Values from experiment

| composition | unit cell volume [Å³], measured |
|---|---|
| NaMo2P3O13 (P21/c, 76 atoms per cell, diffraction) | 986.3 |
| K5YCo2N12O24 (Pn-3, Z = 2, diffraction) | 1106 |
| ThSb2 (P4/nmm, 6 atoms per cell, diffraction) | 173.8 |
| Cr (bcc, Im-3m, 2 atoms per cell) | 24.14 |
| Zr4Os2N (eta (filled Ti2Ni type), Fd-3m, Z = 16) | 1893 |
| K2NaInP2 (Ibam, Z = 4, diffraction) | 656.3 |
| Sr3Co2O6 (R-3c, hexagonal axes, Z = 6, synchrotron X-ray powder diffraction) | 856 |
| Pu (δ, fcc, Fm-3m, 4 atoms per cell) | 99.71 |
| Fe17Th2 (rhombohedral, R-3m, hexagonal axes, 57 atoms per cell) | 792.2 |
| NaV3H6S2O14 (R-3m, hexagonal axes, Z = 3, 217 K, diffraction) | 772 |
| CsBr (β, rock-salt, Fm-3m, 8 atoms per cell) | 377.9 |
| MgHg (CsCl type, Pm-3m, Z = 1) | 41.03 |
| C7H8AgN3O4 (P-1, Z = 2, 153 K, diffraction) | 468.3 |
| NaBr (rock-salt (B1), Fm-3m, 8 atoms per cell, 298 K) | 211.7 |
| CuBi2O4 (kusachiite, P4/ncc, Z = 4, powder X-ray diffraction) | 425 |
| Li2CeN2 (P-3m1, Z = 1) | 60.22 |